Simulation summary

| compound | symmetry | case | method | result | measured |
|---|---|---|---|---|---|
| AlB2-type hafnium diboride (HfB2) | - | at 10 GPa | DFT (PBEsol) | lowest optical phonon at the zone centre (negative if imaginary) 472.9 cm⁻¹; mean linear thermal expansion coefficient at 300 K 3.962 10⁻⁶/K; thermal expansion coefficient across the c axis at 300 K 3.275 10⁻⁶/K; thermal expansion coefficient along the c axis at 300 K 5.338 10⁻⁶/K; mean Grüneisen parameter at 300 K 1.312; heat capacity at constant pressure at 300 K 46.77 J/(mol K) | HfB2 (P6/mmm) at ambient pressure: linear thermal expansion coefficient = 5.7 10⁻⁶/K, linear thermal expansion coefficient = 6.39 10⁻⁶/K (polycrystal, in the basal plane, 298 to 1023 K, high-temperature X-ray diffraction), linear thermal expansion coefficient = 6.81 10⁻⁶/K (along c, 300 to 1000 K, X-ray diffraction), heat capacity = 49.44 J/(mol K) (295.76 K, zone-refined sample) |
| MoZn9 | P-3m1 | - | r2SCAN, quasi-harmonic to first order, at constant pressure, with the electrons' part, if any | heat capacity at constant pressure at 300 K by r2SCAN 250 J/(mol K) | - |
| Heusler ScPd2Al | - | - | DFT (PBEsol) | lowest optical phonon at the zone centre (negative if imaginary) 101.2 cm⁻¹; mean linear thermal expansion coefficient at 300 K 13.14 10⁻⁶/K; mean Grüneisen parameter at 300 K 2.283; heat capacity at constant pressure at 300 K 97.68 J/(mol K); entropy at 298.15 K 140.00 J/(mol K) | - |
| fluorite-type strontium chloride (SrCl2) | Fm-3m | at 0.5 GPa | DFT (PBEsol) | lowest optical phonon at the zone centre (negative if imaginary) 146.1 cm⁻¹; mean linear thermal expansion coefficient at 300 K 21.25 10⁻⁶/K; mean Grüneisen parameter at 300 K 1.771; heat capacity at constant pressure at 300 K 74.31 J/(mol K); entropy at 298.15 K 112.44 J/(mol K) | SrCl2 (Fm-3m) at ambient pressure: linear thermal expansion coefficient = 29 10⁻⁶/K (approximate, from initial measurements), heat capacity = 75.6 J/(mol K) (298.15 K, evaluated compilation), standard entropy = 117 J/(mol K) (298 K) |